- Heusler Au2CuAl: DFT-r2SCAN shear modulus 29.3 GPa, Young's modulus 82.5 GPa, Poisson ratio 0.41, density 13.3 g/cm³, hydrostatic bulk modulus 154 GPa, universal anisotropy index 10
- Mg2RhAg [P4/mmm]: DFT-r2SCAN shear modulus 43 GPa, Young's modulus 112 GPa
- Mn3CoNi2 [P4/mmm]: DFT-r2SCAN shear modulus 106 GPa, Young's modulus 264 GPa
- triclinic Cs2TlSb7 [P-1, triclinic]: r2SCAN+rVV10 shear modulus 3 GPa, Young's modulus 7 GPa
- triclinic Sr2MnMoO6 [P1, triclinic]: r2SCAN+U shear modulus 64.8 GPa, Young's modulus 168 GPa, Poisson ratio 0.29, density 5.56 g/cm³, hydrostatic bulk modulus 134 GPa, universal anisotropy index 0.21; vs measured: Sr2MnMoO6 ((NH4)3FeF6 type, Fm-3m): density 5.516 g/cm³ (X-ray density)
- kotulskite (PdTe): DFT-r2SCAN shear modulus 19.1 GPa, Young's modulus 54.1 GPa, Poisson ratio 0.41, density 8.94 g/cm³, hydrostatic bulk modulus 105 GPa, universal anisotropy index 0.65; vs measured: density 9.18 g/cm³ (kotulskite, nickeline type)
- AlB2-type YbSi2: DFT-r2SCAN shear modulus 39.8 GPa, Young's modulus 103 GPa, Poisson ratio 0.29, density 6.95 g/cm³, hydrostatic bulk modulus 75.1 GPa, universal anisotropy index 1.8; vs measured: density 7.54 g/cm³ (hexagonal)
- La2MnZn3Ge4 [P-4m2]: DFT-r2SCAN shear modulus 36.7 GPa, Young's modulus 95.1 GPa, Poisson ratio 0.29, density 6.85 g/cm³, hydrostatic bulk modulus 76.6 GPa, universal anisotropy index 0.37
- PrPdSn [P-62m]: DFT-r2SCAN shear modulus 43.9 GPa, Young's modulus 114 GPa, Poisson ratio 0.30, density 8.64 g/cm³, hydrostatic bulk modulus 92.8 GPa, universal anisotropy index 0.16
- monoclinic FeN2F2 [C2/m, monoclinic]: r2SCAN+rVV10 shear modulus 9.4 GPa, Young's modulus 25.1 GPa, Poisson ratio 0.33, density 2.86 g/cm³, hydrostatic bulk modulus 15.9 GPa, universal anisotropy index 9.3
- tetragonal Sr5Ga2Bi [I4/mcm, tetragonal]: DFT-r2SCAN shear modulus 18.5 GPa, Young's modulus 45.3 GPa, Poisson ratio 0.22, density 4.55 g/cm³, hydrostatic bulk modulus 27.3 GPa, universal anisotropy index 0.50
- monoclinic K2Co3V2O8(OH)2 [C2/m, monoclinic]: r2SCAN+U shear modulus 31.8 GPa, Young's modulus 82.9 GPa, Poisson ratio 0.30, density 3.76 g/cm³, hydrostatic bulk modulus 66.5 GPa, universal anisotropy index 0.72
- tetragonal Ta4MoAs4 [I4/m, tetragonal]: DFT-r2SCAN shear modulus 81.3 GPa, Young's modulus 204 GPa, Poisson ratio 0.25, density 11.3 g/cm³, hydrostatic bulk modulus 138 GPa, universal anisotropy index 0.50
- orthorhombic In2TiO5 [Pnma, orthorhombic]: DFT-r2SCAN shear modulus 81.5 GPa, Young's modulus 213 GPa, Poisson ratio 0.31, density 6.23 g/cm³, hydrostatic bulk modulus 180 GPa, universal anisotropy index 0.08; vs measured: density 6280 kg/m³
- B4 MgS: DFT-r2SCAN shear modulus 21.0 GPa, Young's modulus 56.3 GPa, Poisson ratio 0.34, density 2.06 g/cm³, hydrostatic bulk modulus 59.7 GPa, universal anisotropy index 0.02; vs measured: MgS (Fm-3m): bulk modulus 78.9 GPa; MgS (cubic, Fm-3m): density 2.68 g/cm³ (theoretical density)
- cubic Mg4CuAg3Sb4 [P-43m, cubic]: DFT-r2SCAN shear modulus 27 GPa, Young's modulus 72 GPa
- Sr(OH)I [Pnma]: DFT-r2SCAN shear modulus 13.0 GPa, Young's modulus 33.3 GPa, Poisson ratio 0.29, density 4.30 g/cm³, hydrostatic bulk modulus 25.5 GPa, universal anisotropy index 0.50
- SrCaSn2Te4 [P2/m]: r2SCAN+rVV10 shear modulus 25.0 GPa, Young's modulus 62.5 GPa, Poisson ratio 0.25, density 5.41 g/cm³, hydrostatic bulk modulus 41.9 GPa, universal anisotropy index 1.9
- orthorhombic IOF3 [P2_12_12_1, orthorhombic]: r2SCAN+rVV10 shear modulus 14.1 GPa, Young's modulus 33.7 GPa, Poisson ratio 0.19, density 4.48 g/cm³, hydrostatic bulk modulus 17.8 GPa, universal anisotropy index 0.95
- ScZr3C3 [P2/m]: r2SCAN+rVV10 shear modulus 122 GPa, Young's modulus 293 GPa
- monoclinic LiSnF5 [C2/c, monoclinic]: DFT-r2SCAN shear modulus 11 GPa, Young's modulus 28 GPa
- NaTl-type LiIn: DFT-r2SCAN shear modulus 19.8 GPa, Young's modulus 50.9 GPa, Poisson ratio 0.29, density 5.08 g/cm³, hydrostatic bulk modulus 39.5 GPa, universal anisotropy index 4.0; vs measured: density 5.158 g/cm³ (single crystal, 293 K), bulk modulus 39 GPa (NaTl type)
- monoclinic C2H2N6 [P2_1/c, monoclinic]: r2SCAN+rVV10 shear modulus 13.3 GPa, Young's modulus 34.2 GPa, Poisson ratio 0.29, density 1.95 g/cm³, hydrostatic bulk modulus 20.3 GPa, universal anisotropy index 42
- monoclinic Sr2PtIn2 [C2/m, monoclinic]: DFT-r2SCAN shear modulus 17.2 GPa, Young's modulus 45.6 GPa, Poisson ratio 0.32, density 6.78 g/cm³, hydrostatic bulk modulus 42.9 GPa, universal anisotropy index 1.2
- tetragonal Zn2SnGeP4 [I-4, tetragonal]: r2SCAN+rVV10 shear modulus 49 GPa, Young's modulus 121 GPa
- monoclinic In2Se3 [Cc, monoclinic]: r2SCAN+rVV10 shear modulus 14.8 GPa, Young's modulus 37.7 GPa, Poisson ratio 0.28, density 5.33 g/cm³, hydrostatic bulk modulus 28.0 GPa, universal anisotropy index 1.5; vs measured: In2Se3 (P63/mmc): density 5.67 g/cm³; In2Se3 (beta' (monoclinic, layered), C2/m): bulk modulus 41.7 GPa (powder, synchrotron XRD in diamond anvil cell)
- hexagonal Ba2Sr3InGa5 [P-6m2, hexagonal]: DFT-r2SCAN shear modulus 18.1 GPa, Young's modulus 46.0 GPa, Poisson ratio 0.27, density 5.14 g/cm³, hydrostatic bulk modulus 33.7 GPa, universal anisotropy index 0.04
- monoclinic ZrV3O8 [Pc, monoclinic]: r2SCAN+U shear modulus 97 GPa, Young's modulus 251 GPa
- hexagonal Ti2Co3Si [P6_3/mmc, hexagonal]: DFT-r2SCAN shear modulus 98.6 GPa, Young's modulus 257 GPa, Poisson ratio 0.30, density 6.90 g/cm³, hydrostatic bulk modulus 214 GPa, universal anisotropy index 0.95
- MgW2Rh9 [P4/mmm]: DFT-r2SCAN shear modulus 142 GPa, Young's modulus 359 GPa, Poisson ratio 0.26, density 12.9 g/cm³, hydrostatic bulk modulus 253 GPa, universal anisotropy index 0.33
- tetragonal La5Ga2Bi [I4/mcm, tetragonal]: DFT-r2SCAN shear modulus 22.1 GPa, Young's modulus 56.4 GPa, Poisson ratio 0.27, density 6.80 g/cm³, hydrostatic bulk modulus 41.6 GPa, universal anisotropy index 0.42
- tetragonal Sc2CoSn2 [I4_1/amd, tetragonal]: DFT-r2SCAN shear modulus 51.8 GPa, Young's modulus 130 GPa, Poisson ratio 0.26, density 6.34 g/cm³, hydrostatic bulk modulus 88.3 GPa, universal anisotropy index 0.14